Calculations on ScAlSn in No. 139 with SG4 yield an energy of formation of -0.52 eV per atom.

Calculations on K3YPu2S6 in C2/m with r2SCAN+rVV10 yield an energy of formation of -2.05 eV per atom.

Calculations on RbGaO₂ in No. 122 with DFT (r2SCAN) yield an energy of formation of -2.01 eV per atom.

Calculations on Sr3Al in Cmcm with DFT (r2SCAN) yield an energy of formation of -0.08 eV per atom.

With DFT (r2SCAN), we obtain for UO₂Cl₂ in No. 62 an energy of formation of -2.62 eV per atom. As measured, UO2Cl2 (Pnma) has a formation enthalpy of -297 kcal/mol (298 K).

Calculations on NiAl in P3m1 with PET-OMat-S (machine-learned potential) yield an energy of formation of -0.26 eV per atom. Measurements on NiAl (Pm-3m) find a formation enthalpy of -120 kJ/mol (thermochemical measurement).

With DFT (r2SCAN), we obtain for RbB₂PO₆ in No. 33 (spin polarization neglected) an energy of formation of -2.52 eV per atom.

Calculations on Ag₃CuSe₂ in No. 155 with DFT (r2SCAN) yield an energy of formation of -0.11 eV per atom.

Calculations on Ra₂Sc₂O₅ in No. 55 with DFT (r2SCAN) yield an energy of formation of -3.32 eV per atom.

With DFT (r2SCAN), we obtain for CrVO4-type InVO₄ an energy of formation of -2.25 eV per atom.

Calculations on RhAsTe in Pmn21 with LAK (remark: doubtful: it includes the strain energy of another functional's geometry) yield an energy of formation of -0.46 eV per atom.

Calculations on ordered GaTe₀.₅S₀.₅ in No. 160 with DFT-PBEsol yield an energy of formation of -0.27 eV per atom.

With DFT (r2SCAN), we obtain for Hf4NiIr in I422 an energy of formation of -0.54 eV per atom.

Calculations on As₂O₂Se in No. 139 with MS0 yield an energy of formation of -0.50 eV per atom.

Calculations on Hf₃Ir₄Al₈ in No. 225 with DFT (r2SCAN) yield an energy of formation of -0.95 eV per atom.

Calculations on D022 VPd₃ in No. 139 with DFT (r2SCAN) yield an energy of formation of -0.28 eV per atom.

With SevenNet-0+D3(BJ) (machine-learned potential), we obtain for Cs₂CdSe₂ in No. 72 an energy of formation of -1.03 eV per atom.

Calculations on LaMg₃Ni in No. 11 with DFT (r2SCAN) yield an energy of formation of -0.14 eV per atom.

Calculations on Ba₆AgIn₅ in No. 65 with DFT (r2SCAN) yield an energy of formation of -0.47 eV per atom.

Calculations on In₃Ga₃NPSb₄ in No. 25 with SOGGA yield an energy of formation of 0.03 eV per atom.

Calculations on Ba₁₂Pd₅Au in No. 12 with r2SCAN+rVV10 yield an energy of formation of -0.43 eV per atom.

Calculations on Pb2Se3S in Fmm2 with TPSS yield an energy of formation of -0.37 eV per atom.

With DFT (r2SCAN), we obtain for cubic Y₂O₃ in No. 206 (spin polarization neglected) an energy of formation of -3.87 eV per atom. Experimentally, Y2O3 (Ia-3) has a formation enthalpy of -1906.7 kJ/mol.

Calculations on FeSbSe in No. 14 with DFT-PBEsol yield an energy of formation of -0.38 eV per atom.

With DFT-PBEsol, we obtain for CaCdOTe in No. 186 an energy of formation of -1.45 eV per atom.

With DFT (r2SCAN), we obtain for ordered W₄.₇₅Mo₀.₂₅Si in No. 123 an energy of formation of -0.10 eV per atom.

With HSE06+D3, we obtain for L12 TaRh₃ an energy of formation of -0.83 eV per atom.

With r2SCAN+rVV10, we obtain for CsRb₂Ag₃Sb₂ in No. 166 an energy of formation of -0.42 eV per atom.

Calculations on GaAs with DFT (r2SCAN) yield an energy of formation of -0.45 eV per atom. Experiment gives it a formation enthalpy of -0.368 eV/atom (298 K).

With vdW-DF3-opt1, we obtain for TlAsSe₂ in No. 160 an energy of formation of -0.23 eV per atom.

Calculations on PdAu₂Sn₄ in No. 12 with MACE-MPA-0 (machine-learned potential) yield an energy of formation of -0.26 eV per atom.

With DFT (r2SCAN), we obtain for SrCu₂Sb₂ in No. 139 an energy of formation of -0.45 eV per atom.